When SrPtIn (P-62m) is calculated with r2SCAN, the calculated VBM–CBM gap is 0.00 eV.

When KRbAsOF<sub>5</sub> (Imm2) is calculated with DSH, the calculated VBM–CBM gap is 9.34 eV.

We ran optB88-vdW on Y<sub>2</sub>Cu<sub>2</sub>Sn<sub>2</sub>Se<sub>5</sub>S (P1) (remark: doubtful: the cells may differ in a second way, such as a distortion that only some of them made, so their differences needn't come from the stated change) and found that its calculated VBM–CBM gap is 1.02 eV.

When ScMoO<sub>2</sub> (P2/c) is calculated with r2SCAN, the calculated VBM–CBM gap is 0.00 eV.

We ran HSE06 on Ba<sub>3</sub>Te<sub>4</sub>O<sub>11</sub> (P-1) and found that its calculated VBM–CBM gap is 4.45 eV.

When Ba<sub>4</sub>Co<sub>6</sub>F<sub>19</sub> (C2) is calculated with HSE06, the calculated VBM–CBM gap is 2.03 eV.

We ran MS2 on chalcopyrite AgAlSe2 (I-42d) and found that its calculated VBM–CBM gap is 1.66 eV. Measurements on it find a band gap of 2.55 eV.

When dolomite-type BaTi(BO<sub>3</sub>)<sub>2</sub> is calculated with HSE06, the calculated VBM–CBM gap is 4.24 eV.

When Ba<sub>2</sub>GdCl<sub>7</sub> (P2<sub>1</sub>/c) is calculated with r²SCAN+rVV10, the calculated VBM–CBM gap is 3.86 eV.

We ran HSE06 on the (010) surface of Ca4AgCuN2 (Amm2) (8.8 Å film) and found that its calculated VBM–CBM gap is 0.00 eV.

We ran PBEsol on BeCd<sub>3</sub>Te<sub>4</sub> (I-42m) and found that its calculated VBM–CBM gap is 1.20 eV.

We ran HSE06 on SrCuH3 (Cmc21) and found that its calculated VBM–CBM gap is 2.01 eV.

We ran HSE06 on Ba<sub>3</sub>(PO<sub>4</sub>)<sub>2</sub> (P2<sub>1</sub>/c) and found that its calculated VBM–CBM gap is 5.82 eV.

We ran r²SCAN+rVV10 on Ta<sub>3</sub>SeBr<sub>7</sub> (P3m1) and found that its calculated VBM–CBM gap is 0.95 eV.

We ran HSE06 on NaPbVF<sub>6</sub> (P-31c) and found that its calculated VBM–CBM gap is 3.54 eV.

When a Heusler MgPd<sub>2</sub>Sb(110) slab (4.6 Å film) is calculated with HSE06, the calculated VBM–CBM gap is 0.00 eV.

We ran HSE06 on Ba<sub>3</sub>LaZnWReO<sub>12</sub> (R3m) and found that its calculated VBM–CBM gap is 3.59 eV.

When Ba<sub>2</sub>SbO<sub>2</sub>SI (P2<sub>1</sub>/m) is calculated with HSE06, the calculated VBM–CBM gap is 3.48 eV.

When MgZnMo<sub>2</sub>O<sub>8</sub> (P2) is calculated with LDA, the calculated VBM–CBM gap is 2.29 eV.

When NaCuGaBO<sub>4</sub> (I-4) is calculated with MS1, the calculated VBM–CBM gap is 0.50 eV.

We ran DD-r²SCANH on Be<sub>2</sub>B<sub>2</sub>O<sub>5</sub> (C2) and found that its calculated VBM–CBM gap is 11.06 eV.

When K2Cu2HfTe4 (C2/m) is calculated with HSE06, the calculated VBM–CBM gap is 0.00 eV.

We ran PBEsol on KMgAgSe<sub>2</sub> (P2/c) and found that its calculated VBM–CBM gap is 1.85 eV.

We ran PBEsol+DMFT on a TaRh<sub>2</sub>(001) slab (Pnma) (4.1 Å film) and found that its calculated VBM–CBM gap is 0.00 eV.

We ran HSE06 on Na<sub>2</sub>AgTlF<sub>6</sub> (R3) (at 5 GPa) and found that its calculated VBM–CBM gap is 2.81 eV.

When PbSnO<sub>3</sub> (C2/m) (-1.5% biaxial strain in the (001) plane) is calculated with HSE06, the calculated VBM–CBM gap is 2.94 eV. In experiments on unstrained PbSnO3 (Fd-3m), the band gap is 2.8 eV (powder, UV-vis diffuse reflectance).

When Hg3PtSn8 (Pm-3m) is calculated with HSE06, the calculated VBM–CBM gap is 0.00 eV.

We ran HSE06 on C<sub>8</sub>H<sub>14</sub>CaN<sub>4</sub>O<sub>8</sub>S<sub>2</sub> (P-1) and found that its calculated VBM–CBM gap is 4.12 eV.

When Cd3Hg2S4Te (Imm2) is calculated with PBEsol, the calculated VBM–CBM gap is 0.00 eV.

When VAu5 (Cmmm) is calculated with r2SCAN, the calculated VBM–CBM gap is 0.00 eV.

We ran HSE06 on K<sub>2</sub>Sc<sub>2</sub>HfSe<sub>6</sub> (C2/m) and found that its calculated VBM–CBM gap is 1.99 eV.

When TlBa2NbO6 (R-3m) is calculated with HSE06, the calculated VBM–CBM gap is 3.97 eV.